First-principles data

DFT (r2SCAN) gives KLiYF₅ (P2₁/c) an energy above hull of 0.0 meV/atom, a cohesive energy of 5.18 eV/atom and a density of 3.49 g/cm³.
DFT (r2SCAN) gives Ba₃O₂(O₂) (P6₃/mmc) a volume of 23.1 Å³ per atom.
DFT (r2SCAN) gives Sc₂FeRh₉ (P4/mmm) a log moment slope with log volume of 0.73 and a hydrostatic bulk modulus of 215 GPa.
SCAN+rVV10 gives CrFe₂Ni₅ (I4/mmm) (-3% biaxial strain in the (001) plane) a net moment of 1.29 μB per atom.
r²SCAN+rVV10 gives LaAlSe3 (C2/m) a distance to the next valence band of 0.66 eV.
r²SCAN+rVV10 predicts that the C₃H₁₀N₂TeZn(100) surface (Pbcm) (terminated by H over CH₂, from the bulk band edges) has a surface electron affinity of 0.44 eV.
DFT (r2SCAN) gives RbCaH₃ (Pm3̄m) (+2.4% biaxial strain in the (001) plane) (remark: doubtful) a mean electron mass of 0.52 electron masses.
DFT (r2SCAN) predicts that Ba3ZnGe2O8 (P-3m1) has a nearest neighbours (Ge–O) of 1.72 Å, a nearest neighbours (Zn–O) of 2.14 Å and a nearest neighbours (Ba–O) of 2.48 Å.
DFT (r2SCAN) gives TaMo₂ (I4/mmm) an interband ε2 (0.5 eV) of 42, an interband ε2 (0.75 eV) of 37, an interband ε2 (1 eV) of 42, an interband ε2 (1.25 eV) of 35, an interband ε2 (1.5 eV) of 30 and an interband ε2 (2 eV) of 24.
r²SCAN shifted to the HSE06 gap + SOC gives RbTlI2 (P4/mmm) a calculated onset above band gap of 0.53 eV, an onset of direct absorption at 10 per μm of 3.28 eV, a direct absorption at 589 nm of 0.00 per μm and an efficiency of an ideal solar cell 0.5 μm thick by direct absorption of 9.9 %.
r²SCAN+rVV10 and r²SCAN predicts that Ba2SiP2 (P21/c) has an electron Frohlich coupling of 0.806, an electron polaron binding of 21 meV, an electron polaron mass of 0.51 m_e, a hole Frohlich coupling of 0.971, a hole polaron binding of 25 meV and a hole polaron mass of 0.78 m_e.
r²SCAN+D3(BJ) gives Bi2OS2 (P4/nmm) (at 4 GPa) a calculated smallest direct gap of 1.019 eV. Experimentally, Bi2OS2 (P4/nmm) has an optical gap of 0.99 eV (from a Tauc plot that assumes a direct transition, at an unstated temperature, by diffuse reflectance, on a powder).
DFT (r2SCAN) predicts that CaY3Al2 (Pmma) has a nearest neighbours (Y–Al) of 3.02 Å, a nearest neighbours (Ca–Ca) of 3.35 Å and a nearest neighbours (Y–Y) of 3.35 Å.
DFT (r2SCAN) predicts that BaMgCu (P4/nmm) has a volume of 30.3 Å³ per atom.
r²SCAN+rVV10 predicts that InSbCl₆ (P3) has a nearest neighbours (In–Cl) of 2.53 Å and a nearest neighbours (Sb–Cl) of 2.66 Å.
hybrid DFT (HSE06) gives TiS3 (P21/m) a volume of 20.0 Å³ per atom. In the lab, it shows a volume of 18.12 Å³/atom (293 K, diffraction).